{"compound": "SrMn₂As₂", "space_group": "I4/mmm, No. 139", "system": "P = 0.5 GPa", "expt.": "SrMn2As2 (trigonal CaAl2Si2-type, P-3m1) at ambient pressure: ordered moment 3.6 μB (for Mn, neutron diffraction)", "method": "r2SCAN+rVV10", "largest local spin magnetic moment μ_spin [μ_B]": 3.958}
{"compound": "Zr₂BiS", "space_group": "R3m, No. 160", "method": "DFT (r2SCAN)", "formation energy per atom [eV per atom]": -1.06}
{"compound": "AuCdGaTe₃", "space_group": "Cm, No. 8", "method": "GAM", "remark": "without LO-TO splitting", "maximum zone-center phonon frequency (no LO-TO splitting) [cm⁻¹]": 186}
{"compound": "eringaite (calcium scandium silicate)", "method": "hybrid DFT (HSE06)", "computed smallest direct gap [eV]": 6.04, "computed band gap with SOC [eV]": 6.04}
{"compound": "Ta₂MnNi₉", "space_group": "P4/mmm, No. 123", "method": "DFT (r2SCAN)", "n(Ta 5d) per atom summed over filled states": 4.1, "band center ε_5d − EF of occupied Ta states [eV]": -4.13, "n(Mn 3d) per atom summed over filled states": 5.6, "band center ε_3d − EF of occupied Mn states [eV]": -3.16, "n(Ni 3d) per atom summed over filled states": 8.8, "band center ε_3d − EF of occupied Ni states [eV]": -2.67}
{"compound": "Cu(111) deposited on B-terminated ScB₂(0001)", "method": "r2SCAN+rVV10", "interface separation energy [J/m2]": 4.26, "min(W_sep, 2γ_metal) [J/m2]": 3.71, "wetting angle θ [°]": 0, "film–substrate separation [Å]": 1.77}
{"compound": "Mo₃Cr", "space_group": "Fm3̄m, No. 225", "method": "r2SCAN + spin-orbit coupling", "Cr orbital magnetic moment (spin quantization axis along a) [μ_B]": -0.006}
{"compound": "YRuSn₃", "space_group": "I4mm, No. 107", "method": "DFT (r2SCAN)", "n(Y 4d) per atom summed over filled states": 2.0, "band center ε_4d − EF of occupied Y states [eV]": -2.16, "n(Ru 4d) per atom summed over filled states": 7.7, "band center ε_4d − EF of occupied Ru states [eV]": -2.25, "n(Sn 5s) per atom summed over filled states": 1.4, "band center ε_5s − EF of occupied Sn states [eV]": -7.56}
{"compound": "Ga₄N₃As", "space_group": "Pm, No. 6", "system": "substitutional Sb on the As site, 1 of 4 replaced", "method": "mBEEF", "computed gap between the highest occupied and lowest unoccupied levels [eV]": 0.000}
{"compound": "Cs₂CaCdBr₆", "space_group": "Fm3̄m, No. 225", "method": "mBEEF", "formation energy per atom [eV per atom]": -1.91}
{"compound": "Fr2Cu3SnF12", "space_group": "R-3m", "method": "DFT (r2SCAN)", "formation energy per atom [eV per atom]": -2.41}
{"compound": "MgPd₄Pt₂", "space_group": "C2/m, No. 12", "method": "DFT (r2SCAN)", "ρλ figure of merit along the worst transport axis [×10⁻¹⁶ Ω m²]": 15.9}
{"compound": "orthorhombic Ag₃PSe₄(010) on top of hexagonal Li₃As(101̄0)", "method": "r2SCAN+rVV10", "work of separation per unit area [J/m2]": 0.604, "shortest interatomic distance across the interface [Å]": 2.54, "interface dipole [eV]": 1.49}
{"compound": "Sb2S3", "space_group": "C2/m", "system": "S vacancy, site 4i at 0.43 0 0.66, in the growth that favours it most", "method": "r2SCAN+rVV10 with HSE06 band edges", "midgap formation energy [eV]": 0.77}
{"compound": "orthorhombic bismuth calcium niobate(110) surface", "method": "DFT (r2SCAN)", "r2SCAN molecular adsorption energy of H₂ [eV]": -0.10}
{"compound": "Ca₂IrGa₂", "space_group": "C2/m, No. 12", "method": "DFT (r2SCAN)", "450 nm reflectance [%]": 48, "550 nm reflectance [%]": 51, "633 nm reflectance [%]": 50, "650 nm reflectance [%]": 50}
{"compound": "Zr₃Ni₄Ge₄", "space_group": "Immm, No. 71", "system": "conduction electrons", "method": "r2SCAN + spin-orbit coupling", "remark": "The undoped crystal's own electrons and holes change the coefficient by 10 μV/K or more up to 10²¹ per cm³ at 300 K, up to 10²¹ at 600 K and up to 10²¹ at 900 K, and the second set's often at heavier doping and lower temperature too. Those values, of which some even have their sign reversed, hang on the overlap, and on giving electrons and holes the same relaxation time. HSE06 gives these bands no gap", "S at carrier concentration 1e+18 cm⁻³ and T = 900 K [μV K⁻¹]": 12, "S at carrier concentration 1e+19 cm⁻³ and T = 900 K [μV K⁻¹]": 12, "S at carrier concentration 1e+20 cm⁻³ and T = 900 K [μV K⁻¹]": 11, "S at carrier concentration 1e+21 cm⁻³ and T = 900 K [μV K⁻¹]": 1}
{"compound": "Cu2FeGeS4", "space_group": "I-42m", "method": "DFT (r2SCAN)", "density of states effective mass for electrons [m0]": 3.7, "effective density of states in the conduction band at 300 K [cm⁻³]": 1.8e+20, "CB1–CB2 separation within the CBM spin channel [eV]": 0.25, "valence-band hole effective mass [m0]": 2.6, "valence band DOS mass [m0]": 3.4, "effective density of states at the valence band edge at 300 K [cm⁻³]": 1.6e+20}
{"compound": "Be₃Hg₂ZnS₆", "space_group": "P3m1, No. 156", "method": "PET-OMAD-S (machine-learned potential)", "second-order elastic constant C44 [GPa]": 32.22, "ν_VRH": 0.293, "longitudinal sound velocity vl (polycrystalline) [km s⁻¹]": 4.816, "polycrystalline transverse sound velocity [km s⁻¹]": 2.605, "Debye temperature derived from elastic moduli [K]": 328.4}
{"compound": "Mg₆SeS₅", "space_group": "C2/m, No. 12", "method": "hybrid DFT (HSE06)", "computed band gap Eg [eV]": 3.54}
{"compound": "Co₂Fe₃V(PO₄)₆", "space_group": "P1, No. 1", "method": "r2SCAN+U", "n(P 3p) per atom summed over filled states": 1.0, "DOS-weighted average of E − E_VBM over occupied P 3p states [eV]": -5.42, "n(O 2p) per atom summed over filled states": 5.1, "DOS-weighted average of E − E_VBM over occupied O 2p states [eV]": -3.25}
{"compound": "hexagonal WS₂(0001) covered by cubic CsCl(110)", "method": "r2SCAN+rVV10 with HSE06 band edges", "valence-band offset (CsCl minus WS₂) [eV]": -1.34, "conduction-band offset (CsCl minus WS₂) [eV]": 3.74}
{"compound": "Ba₃MgSb₂O₉", "space_group": "P3̄m1, No. 164", "method": "DFT (r2SCAN)", "n(O 2p) per atom summed over filled states": 5.2, "DOS-weighted average of E − E_VBM over occupied O 2p states [eV]": -1.88}
{"compound": "SrTiO3", "space_group": "Imma", "expt.": "SrTiO3 (cubic perovskite, Pm-3m): highest zone-centre phonon 546 cm⁻¹ (earlier experimental reports)", "method": "DFT (r2SCAN)", "remark": "has imaginary modes; without LO-TO splitting", "maximum zone-center phonon frequency (no LO-TO splitting) [cm⁻¹]": 835}